DFT results

r2SCAN+rVV10 run on barium tantalum nitride Ba2TaN3 (C2/c, #15) finished: volume per atom = 19.9 Å³/atom
DFT (PBEsol) run on rock-salt ZrN, biaxially strained by +1.2% in the (001) plane finished: volume per atom = 12.0 Å³/atom [experiment: unstrained ZrN (Fm-3m): volume = 11.99 Å³/atom (diffraction)]
DFT (PBE) run on BaSnTeO6 (P312, #149) finished: volume per atom = 16.4 Å³/atom
MACE-MPA-0 (machine-learned potential) run on nitratine (NaNO3) (R-3c, #167), under 7.5 GPa pressure finished: volume per atom = 11.2 Å³/atom [experiment: NaNO3 (R-3c) at ambient pressure: volume = 12.69 Å³/atom (diffraction)]